Simulation summary

When SrPdGa3 (I4mm) is calculated with r2SCAN meta-GGA, the energy above hull is 29 meV/atom, the cohesive energy is 3.51 eV/atom, the states at Fermi level is 0.38 per eV per atom, the unenhanced Sommerfeld coefficient is 4.50 mJ/(mol K²) and the density is 6.55 g/cm³.
We ran PBEsol+DMFT on rhombohedral Co2AuLa (R3m) and found that its electronic heat capacity coefficient γ is 69.60 mJ/(mol K²).
When orthorhombic CuLa2Ge6 (Amm2) is calculated with r2SCAN meta-GGA, the energy above hull is 68 meV/atom, the cohesive energy is 4.38 eV/atom, the states at Fermi level is 0.27 per eV per atom, the unenhanced Sommerfeld coefficient is 5.76 mJ/(mol K²) and the density is 6.67 g/cm³.
When orthorhombic Ga2Rh3Mg3 (Immm) is calculated with r2SCAN meta-GGA, the energy above hull is 90 meV/atom, the cohesive energy is 3.93 eV/atom, the states at Fermi level is 0.21 per eV per atom, the unenhanced Sommerfeld coefficient is 4.00 mJ/(mol K²) and the density is 7.21 g/cm³.
We ran r²SCAN+U on Sr4Ca4Mn5Fe3O24 (P1) and found that its energy above hull is 38 meV/atom, its states at Fermi level is 0.07 per eV per atom, its unenhanced Sommerfeld coefficient is 6.8 mJ/(mol K²) and its density is 5.11 g/cm³.
We ran r²SCAN, harmonic on tetragonal Fe3Si4B (I4/mcm) and found that its ratio of the lowest phonon gap's upper edge to its lower (1 if there is no gap) by r2SCAN is 1.24, its zero-point energy by r2SCAN is 55.8 meV per atom and its vibrational entropy at 298 K by r2SCAN is 167.2 J/(mol K).
When monoclinic C10H8MnO6 (C2/c) is calculated with r²SCAN+rVV10, the vibrational entropy (50 K) is 35 J/(mol K), the vibrational entropy (100 K) is 92 J/(mol K), the vibrational entropy (200 K) is 200 J/(mol K), the vibrational entropy (298 K) is 290 J/(mol K), the vibrational entropy (600 K) is 522 J/(mol K) and the vibrational entropy (1000 K) is 758 J/(mol K).
When hexagonal CuCaP (P63/mmc) is calculated with r2SCAN meta-GGA, the isochoric heat capacity (50 K) is 15.3 J/(mol K), the isochoric heat capacity (100 K) is 42.0 J/(mol K), the isochoric heat capacity (200 K) is 62.7 J/(mol K), the isochoric heat capacity (298 K) is 69.0 J/(mol K), the isochoric heat capacity (600 K) is 73.2 J/(mol K) and the isochoric heat capacity (1000 K) is 74.4 J/(mol K).
We ran r2SCAN meta-GGA on Sc4Pt3 (R-3) and found that its energy above hull is 59 meV/atom, its cohesive energy is 5.88 eV/atom, its states at Fermi level is 0.67 per eV per atom, its unenhanced Sommerfeld coefficient is 11.13 mJ/(mol K²), its density is 9.68 g/cm³ and its formation energy with spin-orbit coupling is -1.128 eV/atom.
We ran r2SCAN meta-GGA on orthorhombic Ga2MgSr6 (Immm) and found that its energy above hull is 27 meV/atom, its cohesive energy is 2.24 eV/atom, its states at Fermi level is 0.63 per eV per atom, its unenhanced Sommerfeld coefficient is 13.32 mJ/(mol K²) and its density is 3.17 g/cm³.
When trigonal ZnBaAsO (P-3m1) is calculated with r2SCAN meta-GGA, the energy above hull is 94 meV/atom, the cohesive energy is 3.82 eV/atom, the states at Fermi level is 0.018 per eV per atom, the unenhanced Sommerfeld coefficient is 0.16 mJ/(mol K²) and the density is 5.59 g/cm³.
When cubic Ni5CoS8 (F-43m) is calculated with PBEsol+DMFT, the electronic heat capacity coefficient γ is 23.48 mJ/(mol K²).
We ran PBEsol+DMFT at 600 K with a fixed double counting on Ti2VGa (Cmcm) (double counting: fixed, bands: pbesol, kelvin: 600) and found that its magnetic ions' share of the states at the poorer edge of the gap by DMFT, taken as 0 if there is no gap or a wide band sets it is 0.00 % and its electronic heat capacity coefficient by DMFT is 11.2 mJ/(mol K²).
We ran PBEsol+DMFT on trigonal In3Rh2 (P-3m1) (uniaxial strain ∥ [0001]: -1.6%) and found that its electronic heat capacity coefficient γ is 8.020 mJ/(mol K²).
When orthorhombic Ga7Zn5Sr (Imm2) is calculated with r2SCAN meta-GGA, the energy above hull is 119 meV/atom, the cohesive energy is 2.32 eV/atom, the states at Fermi level is 0.30 per eV per atom, the unenhanced Sommerfeld coefficient is 9.1 mJ/(mol K²) and the density is 6.56 g/cm³.
We ran r2SCAN meta-GGA on monoclinic LiEu3S4O16 (Pm) and found that its energy above hull is 0.0 meV/atom, its cohesive energy is 4.99 eV/atom, its states at Fermi level is 0.63 per eV per atom, its unenhanced Sommerfeld coefficient is 35.8 mJ/(mol K²) and its density is 4.75 g/cm³.
When monoclinic Nb5TiC5 (C2/m) is calculated with r2SCAN meta-GGA, the energy above hull is 31 meV/atom, the cohesive energy is 7.53 eV/atom, the states at Fermi level is 0.33 per eV per atom, the unenhanced Sommerfeld coefficient is 8.7 mJ/(mol K²) and the density is 7.26 g/cm³.
When orthorhombic NiCo5 (Amm2) is calculated with r2SCAN meta-GGA, the energy above hull is 25 meV/atom, the cohesive energy is 4.70 eV/atom, the states at Fermi level is 0.77 per eV per atom, the unenhanced Sommerfeld coefficient is 10.98 mJ/(mol K²) and the density is 9.22 g/cm³.
We ran r2SCAN meta-GGA on hexagonal Ga3ZnLa3Ge2 (P-62m) and found that its energy above hull is 152 meV/atom, its cohesive energy is 3.96 eV/atom, its states at Fermi level is 0.27 per eV per atom, its unenhanced Sommerfeld coefficient is 5.67 mJ/(mol K²) and its density is 6.72 g/cm³.
We ran r²SCAN+D4, harmonic on W2Si3As3S4 (P-6) and found that its ratio of the lowest phonon gap's upper edge to its lower (1 if there is no gap) by r2SCAN is 1.47, its zero-point energy by r2SCAN is 50.2 meV per atom and its vibrational entropy at 298 K by r2SCAN is 293 J/(mol K).
When monoclinic Ga2Ba3Ge4 (C2/m) is calculated with r2SCAN meta-GGA, the energy above hull is 23 meV/atom, the cohesive energy is 3.65 eV/atom, the states at Fermi level is 0.49 per eV per atom, the unenhanced Sommerfeld coefficient is 10.35 mJ/(mol K²) and the density is 5.58 g/cm³.
We ran r²SCAN+rVV10 on hexagonal AgBaAs (P63/mmc) and found that its volume at 300 K is 27.67 Å³/atom, its density at 300 K is 6.40 g/cm³, its static bulk modulus is 52 GPa, its bulk modulus at 0 K is 51 GPa, its bulk modulus at 300 K is 49 GPa and its heat capacity at constant pressure at 300 K is 74.4 J/(mol K). Experiment gives AgBaAs (P63/mmc) a volume of 27.32 Å³/atom (diffraction).
When cubic Co3Si (Pm-3m) is calculated with PBEsol+DMFT, the electronic heat capacity coefficient γ is 31.640 mJ/(mol K²).
When MgCoIrAl (F-43m) is calculated with r2SCAN meta-GGA, the energy above hull is 88 meV/atom, the cohesive energy is 4.77 eV/atom, the states at Fermi level is 0.26 per eV per atom, the unenhanced Sommerfeld coefficient is 2.44 mJ/(mol K²), the density is 9.32 g/cm³ and the formation energy with spin-orbit coupling is -0.468 eV/atom.